When glassy Ge5Si14As30Se51 is calculated with r2SCAN with HSE06's shift (remark: a learned potential made the glass), the RI at 1550 nm is 2.643.

When F-43m SiC(110) contacted by Fm-3m ScS(100) is calculated with r2SCAN+rVV10 with HSE06 band edges (remark: this method failed a lab check: a barrier's change between two metals on one substrate), the electron Schottky barrier is 1.13 eV and the hole Schottky barrier is 1.10 eV.

We ran r2SCAN meta-GGA on the (210) face of Sr2BN2F (Pnma, #62) (terminated by N over F) and found that its outward relaxation of surface N atoms relative to the slab center is -0.39 Å.

We ran r2SCAN meta-GGA on Sc6C2Bi3 (I4/mmm, #139) and found that its E_f is -0.77 eV/atom.

When the (001) face of LuVO3 perovskite (10.3 Å thick layer) is calculated with rMS-RPBEl (remark: doubtful: it includes the strain energy of another functional's geometry), the surface energy is 1.36 J/m^2.

We ran OFR2 on CsOsF6 (R-3m) (+1% uniaxial strain along [1-100], other dimensions held) and found that its largest local spin magnetic moment μ_spin is 2.154 Bohr magnetons.

We ran r2SCAN+U on Ce3TaO6Br3 (P63/m, #176) and found that its average Bader volume of Ce is 17.1 Å³, its average Bader volume of Ta is 9.3 Å³, its average Bader volume of O is 12.1 Å³ and its average Bader volume of Br is 28.2 Å³.

When YLu5WO12 (P1, #1) is calculated with HSE06+BSE (remark: doubtful), the exciton binding energy (lowest direct state) is 0.911 eV and the refractive index n at 589 nm with electron-hole interaction is 2.097.

We ran GGA-PBEsol on Ba3CoNb2O9 (P-3m1) (+2.25% shear strain between [0001] and [11-20]) and found that its theoretical E_g is 0.00 eV.

We ran r2SCAN+rVV10 on C13H8CuN4O6 (P-1, #2) and found that its copper site moment is 0.67 Bohr magnetons.

We ran r2SCAN meta-GGA on Mg2GeO4 (Cmc21, #36) and found that its lowest ω_opt(Γ) (< 0 if imaginary) is 69.72 1/cm, its mean high-frequency relative permittivity is 3.391 and its directionally averaged long-wavelength refractive index is 1.842. In the lab, Mg2GeO4 (Fd-3m) shows a refractive index of 1.769 (powder, at 589 nm, grain immersion in white light).

We ran r2SCAN+rVV10 on Ge2PtS6 (C2/m) and found that its lowest ω_opt(Γ) (< 0 if imaginary) is 94.89 1/cm.

We ran HSE06 hybrid DFT on MgZr2Pd3 (P4/mmm, #123) and found that its theoretical E_g is 0.00 eV.

When a Li-for-Pb substitution (Li_Pb) in rock-salt PbTe (Fm-3m, #225) (optimal growth conditions for forming the defect) is calculated with r2SCAN+rVV10 with HSE06 band edges, the E_form (E_F at midgap) is -0.08 eV.

When CaYNiS3 (Cmcm) is calculated with r2SCAN meta-GGA, the product of resistivity and electron mean free path along the least favourable axis is 669 ×10⁻¹⁶ Ω m² and the spin polarization of the current is -100 %.

We ran r2SCAN meta-GGA on Sr2Ca2Ag15 (R-3m, #166) and found that its average Bader volume of Sr is 20.5 Å³, its average Bader volume of Ca is 14.1 Å³ and its average Bader volume of Ag is 22.1 Å³.